{"formula": "BaMg2Pb2", "sg": "P4/nmm", "xc": "HSE06 + spin-orbit coupling", "S (undoped, τ ∝ 1/DOS, 600 K) [μV K⁻¹]": -57, "S (undoped, τ ∝ 1/DOS, 900 K) [μV K⁻¹]": -70}
{"formula": "monoclinic HfO2", "case": "Sc–Si defect pair (Sc_Hf–Si_Hf)", "xc": "hybrid DFT (HSE06)", "remark": "the host may rearrange around Sc_Hf–Si_Hf(+1)", "Eb (energy released on pairing) for Sc_Hf^0 + Si_Hf^+ → (Sc_Hf–Si_Hf)^+ [eV]": 0.49}
{"formula": "C4H22Cl3NdO10", "sg": "P-1", "xc": "hybrid DFT (HSE06)", "remark": "4f levels left out", "computed minimum direct band gap [eV]": 6.83}
{"formula": "In2GeSe", "sg": "I-42d", "case": "Fe on the In site (Fe_In), in the growth limit that most favours this defect", "xc": "r²SCAN+rVV10 with HSE06 band edges", "remark": "further charges may be stable", "ΔEf(q = 0) with the Fermi energy at the VBM [eV]": 1.68, "ΔEf(q = -1) with the Fermi energy at the VBM [eV]": 2.38}
{"formula": "Rb3Cd2FeCl9", "sg": "C2/m", "xc": "r²SCAN+U+rVV10", "energy above hull (E_hull) [meV per atom]": 21, "volumetric mass density [g/cm^3]": 3.57}
{"formula": "Ba4PdAu3", "sg": "Pmm2", "xc": "DFT (r2SCAN)", "plasma frequency [eV]": 3.47, "root-mean-square Fermi velocity [×10⁵ m/s]": 4.59, "ρλ [×10⁻¹⁶ Ω m²]": 20.3, "min. plasma freq. [eV]": 2.52, "largest intraband plasma frequency [eV]": 4.04, "ρ × λ (best axis) [×10⁻¹⁶ Ω m²]": 15.5}
{"formula": "Li2TlSbBr6", "sg": "R-3", "xc": "DFT (r2SCAN)", "remark": "without LO-TO splitting", "highest phonon wavenumber at q = 0 (without LO–TO splitting) [cm-1]": 251}
{"formula": "Ta6Fe7 mu phase", "xc": "r²SCAN+rVV10", "volumetric mass density [g/cm^3]": 13.35, "ΔE vs. competing phases [meV per atom]": -4, "cohesive energy of the solid [eV per atom]": 6.60, "DOS(EF) [per eV per atom]": 0.79}
{"formula": "YAgO2", "sg": "P6_3/mmc", "xc": "DFT (r2SCAN)", "phonon-induced slope of Eg(T) at 300 K without thermal expansion [meV/K]": -0.69, "electron-phonon zero-point renormalization of the band gap (fixed lattice) [meV]": -317, "electron-phonon renormalization of the band gap at 300 K (fixed lattice) [meV]": -460}
{"formula": "Ag10Si4O13", "sg": "P-1", "case": "H in an interstitial position (H_i)", "xc": "hybrid DFT (HSE06)", "(+/0) CTL above the VBM [eV]": 1.58, "(+/0) CTL below the CBM [eV]": 0.05}
{"formula": "Na2O2", "sg": "P-62m", "xc": "DFT (r2SCAN)", "non-SOC r2SCAN band gap [eV]": 2.50}
{"formula": "Mo2C (111) (Pbcn) on a Sr3SiO (010) (Pnma) substrate", "xc": "r²SCAN+rVV10", "shortest distance across the interface [Å]": 2.08, "interface dipole potential [eV]": 1.89}
{"formula": "Ba3SiS5", "sg": "Pnma", "case": "holes", "xc": "r²SCAN + spin-orbit coupling", "thermoelectric power at 600 K and a carrier density of 1e+18 cm⁻³ [μV K⁻¹]": 767, "thermoelectric power at 600 K and a carrier density of 1e+19 cm⁻³ [μV K⁻¹]": 569, "thermoelectric power at 600 K and a carrier density of 1e+20 cm⁻³ [μV K⁻¹]": 371, "thermoelectric power at 600 K and a carrier density of 1e+21 cm⁻³ [μV K⁻¹]": 173}
{"formula": "Ga3BN3Sb", "sg": "Cm", "case": "under an applied pressure of 9 GPa", "xc": "MS2", "electronic density of states near the Fermi level (within about 0.2 eV) [states/eV per atom]": 0.217}
{"formula": "MgSb2", "sg": "I4_122", "case": "temperature: 300, bands: hse06, carriers: holes, doping: 19", "xc": "perturbation theory (r²SCAN)", "electronic dielectric constant supplied to AMSET": 13.8}
{"formula": "MnFeGa", "sg": "I4mm", "xc": "DFT (r2SCAN)", "remark": "doubtful", "lowest zone-center optical phonon frequency (negative if imaginary) [cm-1]": 184.8}
{"formula": "BaAgAs", "sg": "P63/mmc", "case": "at 300 K", "xc": "r²SCAN+rVV10", "lattice thermal conductivity [W m-1 K-1]": 3.4, "κL (isotopically pure) [W m-1 K-1]": 3.4, "phonon thermal conductivity κph in grains of size 100 nm [W m-1 K-1]": 2.4, "lattice heat diffusivity [mm²/s]": 2.3, "isochoric heat capacity Cv [MJ/(m³ K)]": 1.48, "heat-capacity-weighted anharmonic phonon linewidth as a percentage of frequency": 2.0}
{"formula": "ordered AlSb0.5P0.5(101)", "sg": "I-42d", "case": "top layer half a layer of Sb, then Al", "xc": "r²SCAN+rVV10", "surface energy γ̄ (mean of top and bottom surfaces) [J/m2]": 1.23, "energy of filled surface states above the top of the valence band [eV]": 0.55, "onset of empty surface states below the bulk CB edge [eV]": 0.50, "directionally averaged mean tensile surface stress f [N/m]": 1.3}
{"formula": "Hf2GaAs3", "sg": "P-4m2", "xc": "DFT (r2SCAN)", "electric field gradient Vzz at Hf [×10²¹ V/m²]": -6.69, "asymmetry parameter η of the Hf EFG tensor": 0.65, "magnitude of the Hf quadrupole coupling constant [MHz]": 545, "highest pure quadrupole resonance frequency of hafnium [MHz]": 112, "electric field gradient Vzz at Ga [×10²¹ V/m²]": -11.8, "asymmetry parameter η of the Ga EFG tensor": 0.00}
{"formula": "amorphous Zr67Al33 oxide", "xc": "r²SCAN+rVV10", "remark": "a learned potential made the glass", "Cahill-Watson-Pohl minimum thermal conductivity at T = 300 K [W m-1 K-1]": 1.2, "Cahill-Pohl minimum thermal conductivity at high temperature [W m-1 K-1]": 1.4, "longitudinal speed of sound [km s⁻¹]": 6.31, "transverse sound velocity [km s⁻¹]": 3.31}
{"formula": "Bi2TeS2", "sg": "Pnma", "xc": "r²SCAN+rVV10", "volume per atom [Å³/atom]": 28.2}
{"formula": "NdSF", "sg": "P4/nmm", "xc": "DFT (r2SCAN)", "remark": "4f levels left out", "band gap pressure coefficient [meV/GPa]": -20.9, "computed change in band gap per unit volumetric strain [eV]": 2.24, "computed direct-gap volume deformation potential aV [eV]": 2.24, "B [GPa]": 107}
{"formula": "Na3In2RhO6", "sg": "C2/m", "xc": "DFT (r2SCAN)", "energy spacing of the two uppermost valence bands [eV]": 0.01}
{"formula": "PtS2", "sg": "R-3m", "case": "F on S's site", "xc": "r²SCAN+rVV10 with HSE06 band edges", "zero-phonon line energy E_ZPL for capture of a hole by the defect with charge 0 [eV]": 1.15, "lattice reorganization energy λ (h⁺ capture, initial q = 0) [eV]": 0.26, "mean phonon energy ħω for hole capture at q = 0 [meV]": 28, "lower bound on the HR factor for hole capture at charge 0": 9.3, "classical hole capture barrier (q = 0) [eV]": 0.74, "luminescence band maximum for radiative capture of a hole by the defect with charge 0 [eV]": 0.88}
{"formula": "Pt6SnPb5", "sg": "R32", "case": "under biaxial strain of -2.25% in the (0001) plane", "xc": "DFT-PBEsol", "computed VBM–CBM gap [eV]": 0.00}
{"formula": "Zr5Co4Ru", "sg": "P4/mmm", "xc": "DFT (r2SCAN)", "magnetization [T]": 0.28, "Fermi-level spin polarization [%]": 55}
{"formula": "LaCo2Ge2", "sg": "P4/nmm", "xc": "DFT (r2SCAN)", "shortest Co–Ge bond length [Å]": 2.40, "shortest La–Ge bond length [Å]": 3.19}
{"formula": "InSn2Br5", "sg": "I4/mcm", "xc": "r²SCAN+rVV10", "Br 4p PDOS per atom integrated over occupied states": 5.3, "band center ε_4p − E_VBM of occupied Br states [eV]": -2.18}
{"formula": "BeMg2SSe2", "sg": "Imm2", "xc": "sX-LDA", "computed VBM–CBM gap [eV]": 3.27}
{"formula": "vacancy-ordered double perovskite Cs2SnBr6", "sg": "Fm-3m", "xc": "r²SCAN+rVV10", "band gap pressure coefficient [meV/GPa]": -145, "computed change in band gap per unit volumetric strain [eV]": 2.20, "computed direct-gap volume deformation potential aV [eV]": 2.20, "B [GPa]": 15.2, "measured": "bulk modulus 11 GPa (powder, synchrotron X-ray diffraction to 20 GPa)"}
{"formula": "CsCl (110) (Pm-3m) on a BaO (100) (Fm-3m) substrate", "xc": "r²SCAN+rVV10", "work of separation (WoS) [J/m2]": 0.410, "shortest distance across the interface [Å]": 3.20, "interface dipole potential [eV]": -0.0880}
{"formula": "NiZr2N2", "sg": "I4/mmm", "xc": "DFT (r2SCAN)", "volume-normalized absorption cross section of a small nanosphere in water (400–700 nm) [μm²/μm³]": 17, "volume-normalized absorption cross section of a small nanosphere in water (700–1350 nm) [μm²/μm³]": 12}